[r²SCAN] Fe5Co2Al7 (C2/m): maximum local magnetic moment = 2.08 Bohr magnetons, spontaneous magnetization = 0.00 T, spin polarization ratio at the Fermi energy (absolute value) = 0.00 %
[r²SCAN] PuCuHg (Imma): maximum local magnetic moment = 5.15 Bohr magnetons, spontaneous magnetization = 0.00 T, spin polarization ratio at the Fermi energy (absolute value) = 0.00 %, energy of the lowest non-ferromagnetic order relative to the ferromagnetic state = -17 meV per magnetic atom
[r2SCAN+U] monoclinic Li4FeSbO6 (C2): maximum local magnetic moment = 4.00 Bohr magnetons, spontaneous magnetization = 0.00 T, energy of the lowest non-ferromagnetic order relative to the ferromagnetic state = -2 meV per magnetic atom
[r²SCAN] orthorhombic FeOF (Pmn21): maximum local magnetic moment = 3.69 Bohr magnetons, spontaneous magnetization = 0.00 T, energy of the lowest non-ferromagnetic order relative to the ferromagnetic state = -342 meV per magnetic atom; vs observed: FeOF (P42/mnm): ordered moment = 4.8 μB (for Fe, 4.2 K)
[r2SCAN+U] Na4NiO4 (P-1): maximum local magnetic moment = 1.25 Bohr magnetons, spontaneous magnetization = 0.20 T
[r²SCAN] orthorhombic PuCu4Al (Cmmm) (remark: the magnetic order is undecided): maximum local magnetic moment = 4.89 Bohr magnetons, spin polarization ratio at the Fermi energy (absolute value) = 20 %
[r2SCAN+U] Li2Mn3Si2O8 (P1): maximum local magnetic moment = 4.10 Bohr magnetons, spontaneous magnetization = 0.00 T, energy of the lowest non-ferromagnetic order relative to the ferromagnetic state = -34 meV per magnetic atom
[HSE06] hexagonal BaReO3 (P63/mmc): maximum local magnetic moment = 1.30 Bohr magnetons, spontaneous magnetization = 0.00 T, energy of the lowest non-ferromagnetic order relative to the ferromagnetic state = -332 meV per magnetic atom
[PBEsol] cubic CoPdZn2 (Fm-3m) (remark: the magnetic order is undecided): maximum local magnetic moment = 0.13 Bohr magnetons, spontaneous magnetization = 0.02 T, spin polarization ratio at the Fermi energy (absolute value) = 27 %, energy of the lowest non-ferromagnetic order relative to the ferromagnetic state = 0.0 meV per magnetic atom
[r²SCAN] tetragonal Mn3P (I-4): maximum local magnetic moment = 3.41 Bohr magnetons, spontaneous magnetization = 0.00 T, spin polarization ratio at the Fermi energy (absolute value) = 0.00 %, energy of the lowest non-ferromagnetic order relative to the ferromagnetic state = -56 meV per magnetic atom
[r²SCAN] tetragonal CrGa4Ge (I4/m): maximum local magnetic moment = 2.07 Bohr magnetons, spontaneous magnetization = 0.00 T, spin polarization ratio at the Fermi energy (absolute value) = 0.00 %, energy of the lowest non-ferromagnetic order relative to the ferromagnetic state = -117 meV per magnetic atom
[r2SCAN+rVV10] PtAu2ZrO5 (Pmn21): maximum local magnetic moment = 0.13 Bohr magnetons, spontaneous magnetization = 0.01 T, spin polarization ratio at the Fermi energy (absolute value) = 49 %, energy of the lowest non-ferromagnetic order relative to the ferromagnetic state = 21 meV per magnetic atom
[r²SCAN] BeAlCrSe4 (Imma): maximum local magnetic moment = 2.87 Bohr magnetons, spontaneous magnetization = 0.00 T, energy of the lowest non-ferromagnetic order relative to the ferromagnetic state = -10 meV per magnetic atom
[r²SCAN] orthorhombic FeIrO4 (Cmmm): maximum local magnetic moment = 3.72 Bohr magnetons, spontaneous magnetization = 0.58 T, spin polarization ratio at the Fermi energy (absolute value) = 29 %, energy of the lowest non-ferromagnetic order relative to the ferromagnetic state = 5 meV per magnetic atom
[r²SCAN] orthorhombic ZrMnAl (Amm2) (remark: the magnetic order is undecided): maximum local magnetic moment = 3.46 Bohr magnetons, spontaneous magnetization = 0.26 T, spin polarization ratio at the Fermi energy (absolute value) = 1 %, energy of the lowest non-ferromagnetic order relative to the ferromagnetic state = -11 meV per magnetic atom
[r²SCAN] Pd5Au2 (C2/m) (remark: the magnetic order is undecided): maximum local magnetic moment = 0.27 Bohr magnetons, spontaneous magnetization = 0.13 T, spin polarization ratio at the Fermi energy (absolute value) = 58 %, energy of the lowest non-ferromagnetic order relative to the ferromagnetic state = 4 meV per magnetic atom
[HSE06] orthorhombic Gd2O3 (Pbca): maximum local magnetic moment = 6.86 Bohr magnetons, spontaneous magnetization = 0.00 T, energy of the lowest non-ferromagnetic order relative to the ferromagnetic state = -2 meV per magnetic atom
[r²SCAN] Ti2MoFe6 (P63/mmc): maximum local magnetic moment = 2.64 Bohr magnetons, spontaneous magnetization = 1.25 T, spin polarization ratio at the Fermi energy (absolute value) = 23 %
[r²SCAN] Fe4Ni (R-3m): maximum local magnetic moment = 2.98 Bohr magnetons, spontaneous magnetization = 2.42 T, spin polarization ratio at the Fermi energy (absolute value) = 55 %, energy of the lowest non-ferromagnetic order relative to the ferromagnetic state = 138 meV per magnetic atom; vs observed: Fe0.8Ni0.2 (alloy): saturation moment per atom = 2.22 μB
[r²SCAN] orthorhombic ScCrC2 (Pmmn) (remark: the magnetic order is undecided): maximum local magnetic moment = 1.21 Bohr magnetons, spontaneous magnetization = 0.31 T, spin polarization ratio at the Fermi energy (absolute value) = 3 %, energy of the lowest non-ferromagnetic order relative to the ferromagnetic state = 4 meV per magnetic atom
[r2SCAN+rVV10] Rb2NpO4 (I4/mmm): maximum local magnetic moment = 0.94 Bohr magnetons, spontaneous magnetization = 0.00 T, energy of the lowest non-ferromagnetic order relative to the ferromagnetic state = -13 meV per magnetic atom
[r²SCAN] tetragonal FeF4 (I41/amd): maximum local magnetic moment = 4.01 Bohr magnetons, spontaneous magnetization = 0.00 T, energy of the lowest non-ferromagnetic order relative to the ferromagnetic state = -117 meV per magnetic atom
[r²SCAN] RbNaCoMnSe3 (Cmc21): maximum local magnetic moment = 4.13 Bohr magnetons, spontaneous magnetization = 0.00 T, spin polarization ratio at the Fermi energy (absolute value) = 0.00 %, energy of the lowest non-ferromagnetic order relative to the ferromagnetic state = -95 meV per magnetic atom
[r²SCAN] RhH (Fm-3m): maximum local magnetic moment = 0.63 Bohr magnetons, spontaneous magnetization = 0.52 T, spin polarization ratio at the Fermi energy (absolute value) = 43 %, energy of the lowest non-ferromagnetic order relative to the ferromagnetic state = 35 meV per magnetic atom
[r2SCAN+rVV10] monoclinic VTeS (C2/m) (remark: the magnetic order is undecided): maximum local magnetic moment = 1.33 Bohr magnetons, spontaneous magnetization = 0.00 T, spin polarization ratio at the Fermi energy (absolute value) = 0.00 %, energy of the lowest non-ferromagnetic order relative to the ferromagnetic state = -1 meV per magnetic atom
[r²SCAN] tetragonal Ba2Fe3CdAs4 (P4/nmm): maximum local magnetic moment = 2.94 Bohr magnetons, spontaneous magnetization = 0.00 T, spin polarization ratio at the Fermi energy (absolute value) = 0.00 %, energy of the lowest non-ferromagnetic order relative to the ferromagnetic state = -318 meV per magnetic atom
[r2SCAN+U] monoclinic WSiO4 (Cc): maximum local magnetic moment = 0.95 Bohr magnetons, spontaneous magnetization = 0.00 T, energy of the lowest non-ferromagnetic order relative to the ferromagnetic state = -10 meV per magnetic atom
[r2SCAN+rVV10] tetragonal ScVAsSe2 (P4/nmm): maximum local magnetic moment = 1.23 Bohr magnetons, spontaneous magnetization = 0.00 T, spin polarization ratio at the Fermi energy (absolute value) = 0.00 %, energy of the lowest non-ferromagnetic order relative to the ferromagnetic state = -69 meV per magnetic atom
[r²SCAN] tetragonal WReFe2Pt4 (P4/mmm): maximum local magnetic moment = 3.06 Bohr magnetons, spontaneous magnetization = 0.00 T, spin polarization ratio at the Fermi energy (absolute value) = 0.00 %, energy of the lowest non-ferromagnetic order relative to the ferromagnetic state = -16 meV per magnetic atom
[r²SCAN] orthorhombic MnB (Cmcm): maximum local magnetic moment = 2.16 Bohr magnetons, spontaneous magnetization = 1.46 T, spin polarization ratio at the Fermi energy (absolute value) = 8 %, energy of the lowest non-ferromagnetic order relative to the ferromagnetic state = 5 meV per magnetic atom; vs observed: saturation moment per atom = 0.77 μB (10 K, vibrating-sample magnetometry)